## La3AgSiSe7 in P63
r2SCAN results
dimensionless Fröhlich coupling strength for electrons: 1.69
electron-polaron binding energy Eb: 40 meV
e⁻ polaron eff. mass: 1.3 m_e
Fröhlich coupling constant α for holes: 1.74
hole-polaron binding energy Eb: 41 meV
m_pol (holes): 1.3 m_e

## Cu10Fe2Sb4S13 in I-42m
r2SCAN results
Fe-site Vzz: -3.58 ×10²¹ V/m²
EFG asymmetry parameter η at the Fe site: 0.21
Sb-site Vzz: -23.8 ×10²¹ V/m²
EFG asymmetry parameter η at the Sb site: 0.35
absolute value of the nuclear quadrupole coupling constant of antimony: 313 MHz
frequency of the uppermost Sb NQR line: 91.8 MHz

## CaPtIn2 in Cmcm
r2SCAN results
dNN(Pt–In): 2.77 Å
dNN(Ca–Pt): 2.97 Å

## Pt2InGe2 in C2/m
r2SCAN results
volume per atom: 18.6 Å^3/atom

## AlGaAs2(100) [zincblende (110)] grown on ZnGeAs2(110)
r2SCAN+rVV10 results
reversible work per unit area to separate the interface into two free surfaces: 1.81 J/m2
shortest interatomic distance across the interface: 2.42 Å
interface dipole potential step: -0.13 eV

## BaIrIn2 in Cmcm
r2SCAN results
B0: 52 GPa

## Ti5O in C2/c
r2SCAN results
colour parameter L*: 80
CIE 1976 a* coordinate: -1
color parameter b*: 2
CIELAB chroma C*: 2

## Mg4CdTe5 in P3m1, T/K = 300
r2SCAN+rVV10 results
phonon thermal conductivity: 5.7 W/m·K
monoisotopic lattice thermal conductivity: 5.9 W/m·K
lattice thermal conductivity of a polycrystal with 100 nm grains: 3.0 W/m·K
phononic thermal diffusivity: 4.9 mm²/s
constant-volume volumetric heat capacity ρc_v: 1.16 MJ/(m³ K)
mode-heat-capacity-weighted average anharmonic linewidth as a percentage of frequency: 1.2

## BiPaSe4 in P2/m
r2SCAN+rVV10 results
formation energy relative to the convex hull: 9 meV/atom
cohesive energy: 4.42 eV/atom
ρ_calc: 6.84 g/cm³
energy of formation including the spin-orbit interaction: -1.009 eV/atom

## V2O3(SeO3)2 in P21/c, interstitial Li, growth conditions most conducive to defect formation
r2SCAN+rVV10 with HSE06 band edges results
remark: further charges may be stable
E_f(q = +1, EF = E_VBM): -2.31 eV
E_f(q = 0, EF = E_VBM): 0.20 eV

## cubic perovskite strontium cobaltate in Pm-3m
r2SCAN results
maximum local magnetic moment: 2.28 μB
net magnetization: 0.64 T
absolute spin polarisation at the Fermi level: 62 %
ferromagnetic stabilization energy relative to the lowest competing magnetic order: 35 meV per magnetic atom
expt.: ordered moment 2.5 μB (cubic perovskite, single crystal, for Co, high-pressure synthesis), saturation moment per atom 0.5 μB (cubic perovskite)

## Ni(001) on Si2N2O(110) (sinoite structure)
r2SCAN+rVV10 with HSE06 band edges results
Schottky barrier to the conduction band: 4.09 eV

## Zn2MnAl3S8 in R-3m
r2SCAN results
ρ_calc: 3.44 g/cm³

## TaW3Ag2 in Cmmm
PET-OMat-S (machine-learned potential) results
E_f: 0.32 eV/atom

## Ni2FeSbO6 in R3
r2SCAN+U results
spacing between the uppermost valence band and the next one of like spin: 0.00 eV

## TaNb2 in I4/mmm
r2SCAN results
colour parameter L*: 75
CIE 1976 a* coordinate: 2
color parameter b*: -4
CIELAB chroma C*: 4